Computed values

Crystal; Symmetry; Theory; Result; experiment
AlHfRh4Zn2; P4/mmm; PBEsol + SOC; "ωp 3.9 eV; rms electron speed at EF 0.57 ×10⁶ m/s; ħω_ln 17 meV; Allen–Dynes root-mean-square phonon frequency ω2 20 meV; electron-phonon coupling constant λ times mean square phonon energy 44 meV²; phonon energy at which the cumulative electron-phonon coupling λ(ω) reaches half its total 17 meV"; -
Sc2SiS; Cmcm; r²SCAN; "ωp 3.0 eV; rms electron speed at EF 0.38 ×10⁶ m/s; spin-summed density of states at the Fermi energy 0.43 per eV per atom; electron-phonon coupling strength 0.31; transport e-ph coupling strength (λtr) 0.33; λtr-weighted median phonon energy 23 meV"; -
Au6Ca2Ge3; P-62m; PBEsol + SOC; "ωp (E ∥ a) 2.5 eV; ωp (E ∥ c) 4.8 eV"; -
NiCuSb2; P-3m1; PBEsol + SOC; "ωp 6.2 eV; rms electron speed at EF 0.85 ×10⁶ m/s; spin-summed density of states at the Fermi energy 0.37 per eV per atom; electron-phonon coupling strength 0.29; transport e-ph coupling strength (λtr) 0.30; λtr-weighted median phonon energy 14 meV"; -
As2Sc3Te; I4/mmm; r²SCAN; "ωp (E ∥ a) 4.0 eV; ωp (E ∥ c) 3.7 eV"; -
AlPtZr; P-62c; r²SCAN; "ωp 2.1 eV; rms electron speed at EF 0.20 ×10⁶ m/s; ħω_ln 13 meV; Allen–Dynes root-mean-square phonon frequency ω2 18 meV; electron-phonon coupling constant λ times mean square phonon energy 260 meV²; phonon energy at which the cumulative electron-phonon coupling λ(ω) reaches half its total 13 meV"; -
Er2Mg3Ru; P4/mmm; r²SCAN; "ωp (E ∥ a) 4.9 eV; ωp (E ∥ c) 5.0 eV"; -
IrNb3; Pm-3n; PBEsol + SOC; "ωp 3.8 eV; rms electron speed at EF 0.33 ×10⁶ m/s; spin-summed density of states at the Fermi energy 0.85 per eV per atom; electron-phonon coupling strength 0.74; transport e-ph coupling strength (λtr) 0.74; λtr-weighted median phonon energy 18 meV"; -
ZrTaN; P4/nmm; r²SCAN; "ωp (E ∥ a) 5.6 eV; ωp (E ∥ c) 4.6 eV"; -
C3OTi4; Cmmm; r²SCAN; "ωp (E ∥ a) 4.3 eV; b-axis plasma energy 5.2 eV; ωp (E ∥ c) 5.1 eV"; -
Hf2Nb2Zn; I4/mmm; r²SCAN; "ωp 5.2 eV; rms electron speed at EF 0.42 ×10⁶ m/s; spin-summed density of states at the Fermi energy 1.09 per eV per atom; electron-phonon coupling strength 0.87; transport e-ph coupling strength (λtr) 0.85; λtr-weighted median phonon energy 16 meV"; -
ClGa4La3; I4/mcm; r²SCAN; "ωp 2.6 eV; rms electron speed at EF 0.44 ×10⁶ m/s; spin-summed density of states at the Fermi energy 0.32 per eV per atom; electron-phonon coupling strength 0.32; transport e-ph coupling strength (λtr) 0.33; λtr-weighted median phonon energy 13 meV"; -
iridium ditelluride; C2/m; PBEsol + SOC; "ωp 2.1 eV; rms electron speed at EF 0.47 ×10⁶ m/s; ħω_ln 14 meV; Allen–Dynes root-mean-square phonon frequency ω2 16 meV; electron-phonon coupling constant λ times mean square phonon energy 28 meV²; phonon energy at which the cumulative electron-phonon coupling λ(ω) reaches half its total 14 meV"; IrTe2 (P-3m1): plasma energy = 4.84 eV (roughly, in the basal plane, at 300 K, by optical reflectance, on a single crystal)
Sc3As2S; Immm; r²SCAN; "ωp 4.3 eV; rms electron speed at EF 0.69 ×10⁶ m/s; ħω_ln 25 meV; Allen–Dynes root-mean-square phonon frequency ω2 27 meV; electron-phonon coupling constant λ times mean square phonon energy 160 meV²; phonon energy at which the cumulative electron-phonon coupling λ(ω) reaches half its total 27 meV"; -